crystal	symmetry	system	measured	theory	remark	result
ordered KSn₀.₅Ge₀.₅F₃	Pm	-	-	rev-vdW-DF2	-	volume 19.3 Å³ per atom
Gd-Ru-Pd compound Gd₂RuPd	P4/mmm	(001) surface	-	PET-MAD (on structures that it relaxed, not DFT)	-	dissociative adsorption barrier of gas-phase N₂ (MLIP, on MLIP-relaxed structures) 0.41 eV; MLIP activation barrier E_a for dissociation of adsorbed N₂ at MLIP-optimized geometries 1.53 eV
ordered Ga₀.₅In₀.₅N	R3m	-	-	CHGNet 0.3.0 (machine-learned potential)	without LO-TO splitting	highest phonon wavenumber at q = 0 (without LO–TO splitting) 563 1/cm
Na₂O₄SiTl₂	I4̄2m	-	-	r²SCAN	-	calculated smallest direct gap 3.39 eV
Ba-Pd compound Ba₂Pd	R3̄m	-	-	PBEsol	-	ω_log 6.5 meV; product λ⟨ω²⟩ of EPC constant and mean square phonon frequency 7 meV²
anatase (O₂Ti)	-	at a pressure of 7.5 GPa	O2Ti (anatase, I41/amd) at ambient pressure: smallest direct gap = 3.5 eV	GW (G₀W₀@PBE)	-	calculated minimum direct band gap 4.006 eV
HgZn4S5	I-4	-	-	r²SCAN+rVV10	-	ΔE_f -0.81 eV/atom
cesium lead fluoride Cs₂PbF₆	Fm3̄m	-	-	HSEsol	-	ΔE_f -2.49 eV/atom
magnesium nickel boride Mg₂Ni₆B	P4/mmm	-	-	r²SCAN	-	volume 11.2 Å³ per atom
lanthanum bismuth telluride LaBiTe₃	C2/m	-	-	r²SCAN	-	high-frequency dielectric constant ε_∞ 11.69
zinc-blende SiGe	F-43m	at 0.5 GPa	Si0.5Ge0.5 (diamond-type random alloy, Fd-3m): highest zone-centre phonon = 490 cm⁻¹ (film, 300 K, Raman scattering)	PBEsol	without LO-TO splitting	highest phonon wavenumber at q = 0 (without LO–TO splitting) 412 1/cm
Ge₂Si₂TaW	Cm	-	-	r²SCAN	-	volume 14.7 Å³ per atom
potassium nickel selenide KNi₂Se₂	I4/mmm	-	-	r²SCAN+rVV10	-	magnetic moment 0.46 μ_B/atom
indium sulfide InS	P6₃/mmc	two-dimensional crystal, 1-layer	-	MACE-MPA-0+D3(BJ) (machine-learned potential)	-	cleaving energy 0.33 J m-2
Mo-Ag compound Mo₃Ag	Pm3̄m	-	-	PBEsol	-	elastic tensor component C44 163.6 GPa; Hill-averaged Poisson ratio 0.324; longitudinal sound speed in the polycrystalline material 5.923 km s⁻¹; aggregate shear-wave velocity V_S 3.020 km s⁻¹; Debye temperature Θ_D from the average sound velocity 405.0 K
BaFO₃V	Pnma	-	-	r²SCAN	-	volume 14.2 Å³ per atom
Mg3TeO6	R-3	-	-	PET-OMAD, quasi-harmonic to first order (on a structure that the potential relaxed and DFT didn't)	-	average linear thermal expansion coefficient at 300 K (machine-learning potential) 9.9 ppm/K; average linear CTE (300–1000 K, MLIP) 11.9 ppm/K; linear thermal expansion coefficient along the a axis at 300 K from a machine-learning potential 10.6 ppm/K; linear thermal expansion coefficient along the b axis at 300 K from a machine-learned potential 10.6 ppm/K; α_c (300 K, MLIP) 8.5 ppm/K
gallium arsenide GaAs	-	(001) plane strained biaxially by +1.5%	unstrained GaAs (zincblende, F-43m): density = 5.3 g/cm³ (300 K)	PBEsol	-	calculated density 5.206 g/cc; mean distance to the closest neighbouring atom 2.466 Å; distance from arsenic to the closest atom in its first coordination shell 2.466 Å; d_max from As to its first coordination shell 2.466 Å; strain perpendicular to the (001) plane -1.420 %
BiSeTeTl	C2/m	-	-	HSE06@PBE	-	calculated electronic band gap 0.48 eV
1T-HfS₂	P3̄m1	two-dimensional crystal, number of layers: 3	-	SevenNet-0+D3(BJ) (machine-learned potential)	-	cleaving energy 0.44 J m-2
RbAlF4	Amm2	-	-	HSE06	-	calculated electronic band gap 9.18 eV
zinc-blende BeS	F-43m	-3% uniaxial strain along [111]	-	PBEsol	-	frequency of the lowest Γ-point optical mode (negative values denote imaginary frequencies) 586.0 1/cm
potassium platinum hydride K₃PtH₆	Fm3̄m	-	-	r²SCAN	-	ΔE_f -0.33 eV/atom
Pt-Ag compound PtAg₂	P3̄m1	lattice fixed to that of PtCu₂	-	PBEsol	-	ρλ perpendicular to the c-axis 7.028 10⁻¹⁶ Ω m²; c-axis resistivity–mean free path product 10.53 10⁻¹⁶ Ω m²